First-principles data

Within r²SCAN, SrMgSn(PO4)2 (P-1) is found to have an ε_inf of 2.90, an ionic contribution to the dielectric constant of 6.15, a refraction index of 1.70, an optical anisotropy Δn of 0.047, a below-bandgap Fresnel reflectance of 0.067 and a high-frequency polarizability α_∞ of 17.6 Å³ per formula unit.
As measured, LaTaO4 (monoclinic P21/c) has an electronic permittivity of 4.63 (ceramic, 300 K, infrared reflectivity fit). LaTaO4 (I41/a) was studied in HSE, where its ε_inf equals 3.93, its refraction index equals 1.98, its optical anisotropy Δn equals 0.030, its below-bandgap Fresnel reflectance equals 0.109 and its high-frequency polarizability α_∞ equals 10.0 Å³ per formula unit.
BiCoO(AsO4) (P-1) was studied in HSE, where its ε_inf equals 4.06, its refraction index equals 2.01, its optical anisotropy Δn equals 0.091, its below-bandgap Fresnel reflectance equals 0.113 and its high-frequency polarizability α_∞ equals 12.9 Å³ per formula unit.
Within HSE, Lu3TaO7 (P-1) is found to have an ε_inf of 4.05, a refraction index of 2.01, an optical anisotropy Δn of 0.061, a below-bandgap Fresnel reflectance of 0.113 and a high-frequency polarizability α_∞ of 16.8 Å³ per formula unit.
Within r²SCAN and r²SCAN+rVV10, As2SO6 (P2_12_12) is found to have an ε_inf of 3.28, an ionic contribution to the dielectric constant of 6.33, a refraction index of 1.81, an optical anisotropy Δn of 0.188, a below-bandgap Fresnel reflectance of 0.083 and a high-frequency polarizability α_∞ of 12.9 Å³ per formula unit.
As measured, Li2CO3 (C2/c) has a refractive index of 1.43 (monoclinic, at 589 nm, lower of two listed values). Within r²SCAN, monoclinic dilithium carbonate is found to have an ε_inf of 2.34, an ionic contribution to the dielectric constant of 2.91, a refraction index of 1.53, an optical anisotropy Δn of 0.142, a below-bandgap Fresnel reflectance of 0.044 and a high-frequency polarizability α_∞ of 4.25 Å³ per formula unit.
Within HSE, CuRhGeS4 (Imma) is found to have an ε_inf of 9.90, a refraction index of 3.15, an optical anisotropy Δn of 0.119, a below-bandgap Fresnel reflectance of 0.268 and a high-frequency polarizability α_∞ of 21.6 Å³ per formula unit.
Within r²SCAN+U and HSE06, K2Na4Co2O5 (P42/mnm) (remark: has imaginary modes) is found to have an ε_inf of 3.02, a refraction index of 1.74, an optical anisotropy Δn of 0.028, a below-bandgap Fresnel reflectance of 0.072, a high-frequency polarizability α_∞ of 19.6 Å³ per formula unit and a largest ω_LO among the polar modes of 735 cm⁻¹.
SnMoO4 (Cmmm) was studied in r²SCAN+U and HSE06, where its ε_inf equals 5.09, its ionic contribution to the dielectric constant equals 10.1, its refraction index equals 2.26, its optical anisotropy Δn equals 0.384, its below-bandgap Fresnel reflectance equals 0.149 and its high-frequency polarizability α_∞ equals 9.83 Å³ per formula unit.
NaY3SiS7 (P6_3) was studied in r²SCAN, where its ε_inf equals 6.27, its ionic contribution to the dielectric constant equals 9.39, its refraction index equals 2.50, its optical anisotropy Δn equals 0.031, its below-bandgap Fresnel reflectance equals 0.184 and its high-frequency polarizability α_∞ equals 37.4 Å³ per formula unit.
BiAlO3 (P4mm) was studied in HSE, where its ε_inf equals 4.99, its refraction index equals 2.23, its optical anisotropy Δn equals 0.279, its below-bandgap Fresnel reflectance equals 0.145 and its high-frequency polarizability α_∞ equals 8.04 Å³ per formula unit.
Within r²SCANh, Zn3ZrTi2N6 (P31m) is found to have an ε_inf of 8.68, a wavenumber of the lowest optical phonon at the Γ point of 80 cm⁻¹ and a highest zone-centre phonon wavenumber with the longitudinal-optical (LO) correction of 750 cm⁻¹.
Ag2Cr2AsS6 (C2/m) was studied in r²SCAN and PBEsol+U, where its ε_inf equals 10.7, its ionic contribution to the dielectric constant equals 6.26, its refraction index equals 3.26, its optical anisotropy Δn equals 0.378, its below-bandgap Fresnel reflectance equals 0.282 and its high-frequency polarizability α_∞ equals 41.1 Å³ per formula unit.
Within r²SCAN, MgHgO2 (C2/c) is found to have an ε_inf of 4.85, an ionic contribution to the dielectric constant of 5.11, a refraction index of 2.20, an optical anisotropy Δn of 0.300, a below-bandgap Fresnel reflectance of 0.141 and a high-frequency polarizability α_∞ of 6.99 Å³ per formula unit.
Within r²SCAN, Ba2La2O5 (Pnma) is found to have an ε_inf of 3.83, an ionic contribution to the dielectric constant of 18.2, a refraction index of 1.96, an optical anisotropy Δn of 0.010, a below-bandgap Fresnel reflectance of 0.105 and a high-frequency polarizability α_∞ of 21.6 Å³ per formula unit.
RbCuO (I4/mmm) was studied in HSE, where its ε_inf equals 3.20, its refraction index equals 1.79, its optical anisotropy Δn equals 0.128, its below-bandgap Fresnel reflectance equals 0.080 and its high-frequency polarizability α_∞ equals 6.61 Å³ per formula unit.